Measured properties

compound & method & value [J/mol] \\
\hline
SiO2 (P3221): Minus the zero-pressure enthalpy of dissolving rutile TiO2 in quartz (dilute Ti on Si sites), per mole of TiO2: the constant A in the solubility fit RT ln X(TiO2) = A + 1.520 T(K) - 1741 P(kbar) at rutile saturation. The negative sign means that substitution costs energy, about 61 kJ/mol & experiment & -60952 \\
Sb (R-3m, 473 K): Enthalpy of formation (mixing) of the solid Bi-Sb solution from the solid elements at 50 at.% Sb and 200 °C, the maximum over composition; positive means endothermic; uncertainty 11 J/mol & experiment & 2556 \\
BaTiO3 (P4mm, 252 K): Enthalpy absorbed on heating through the orthorhombic to tetragonal ferroelectric transition with 5% of Ba replaced by Pb; pure BaTiO3 gave 163 J/mol in the same study & experiment & 130 \\